Crystal, Symmetry, System, Method, Result, experiment
K3ScCr2Se6, "C2/m, #12", -, DFT (r2SCAN), formation energy relative to the convex hull 19 meV atom⁻¹; E_coh 3.75 eV per atom; mass density 4.20 g cm⁻³, -
V6AuGe, "Pm-3, #200", -, DFT (r2SCAN), DOS at EF with SOC 1.11 per eV per atom, -
4H-ZnS, -, "aluminum replacing zinc, Wyckoff 2a (0, 0, 0), at the chemical potential limit that most favors the defect", r²SCAN with HSE06 band edges, defect formation energy E^f for a mid-gap Fermi level -0.29 eV, -
RhPS, "Pca21, #29", "light: 405, lifetime: 1, gap: HSE06, bands: semilocal", "a photovoltaic cell's simulation (drift-diffusion, with HSE06's gap and AMSET on r²SCAN's bands)", laser power converter efficiency at a wavelength of 405 nm 50.2 %; Voc (405 nm laser) 1.73 V; Jsc/Pin (405 nm laser) 327 mA/W; FF under 405 nm laser irradiation 89 %, -
LiFeGe2O6, "C2/c, #15", -, r²SCAN+U and HSE06, ε(0) 10.5, -
CaGa2Al6, "P4/mmm, #123", -, DFT (r2SCAN), "ε″ (interband, 3 eV) 18; ε″ (interband, 5 eV) 2.7", -
CoAlW2O8, P-1, -, hybrid DFT (HSE06), theoretical electronic band gap 0.98 eV, -
MgO, -, "+3% shear, axes [001] and [110]", DFT (PBEsol), ε(0) 10.4, "unstrained MgO (cubic, Fm-3m): static permittivity = 9.6"
Nd5Ir3, "P4/ncc, #130", -, revTPSS, ΔEf -0.50 eV per atom, formation enthalpy = -478 kJ/mol (by direct synthesis calorimetry)
In5As4Sb, "I-4, #82", -, DFT (r2SCAN), lowest Γ-point phonon frequency excluding acoustic modes (imaginary reported as negative) 56.65 cm^-1; average κL at 300 K 14.80 W m⁻¹ K⁻¹; κph(300 K) perpendicular to the c axis 15.02 W m⁻¹ K⁻¹; κL along the c axis at 300 K 14.36 W m⁻¹ K⁻¹; directionally averaged lattice thermal conductivity at 300 K without isotope scattering 14.83 W m⁻¹ K⁻¹, -
PdPt2Sn4, C2/m, -, DFT (r2SCAN), "ε″ (interband, 0.5 eV) 70; ε″ (interband, 0.75 eV) 55; ε″ (interband, 1 eV) 36; ε″ (interband, 1.25 eV) 29; ε″ (interband, 1.5 eV) 25; ε″ (interband, 2 eV) 21", -
Ca2IrPdN, "P4/mmm, #123", -, DFT (r2SCAN), ΔEf -0.71 eV per atom, -
"rhombohedral Al2O3(0001)/orthorhombic Si2N2O(110), fit 2", -, -, r²SCAN+rVV10 with HSE06 band edges, barrier height for holes going from Al2O3 to Si2N2O -0.448 eV; barrier height for electrons going from Si2N2O to Al2O3 1.10 eV, -
Ba2AgAu6Sn, "C2/m, #12", -, DFT (r2SCAN), Vzz at the Ba nucleus 2.01 ×10²¹ V/m²; barium electric field gradient (EFG) asymmetry parameter 0.34; Ba quadrupolar coupling magnitude 11.5 MHz; position of the highest-frequency peak in the barium NQR spectrum 5.85 MHz; Vzz at the Ag nucleus -12.1 ×10²¹ V/m²; silver electric field gradient (EFG) asymmetry parameter 0.15, -
VOBr2, "Immm, #71", -, r²SCAN+U+rVV10, G-modulus 31.7 GPa; modulus of elasticity in tension 77.3 GPa; transverse contraction ratio 0.22; mass density 4.51 g cm⁻³; bulk modulus 27.2 GPa; AU 7.7, -
Na3CrN3, "Cmc21, #36", -, DFT (r2SCAN), electron density-of-states effective mass 2.1 m0; 300 K effective density of conduction-band states NC 7.5e+19 per cm³; energy separation to the next conduction band 1.15 eV; hole mass 3.0 m0; DOS effective mass m*_DOS (holes) 6.2 m0; 300 K effective density of valence-band states NV 3.9e+20 per cm³, -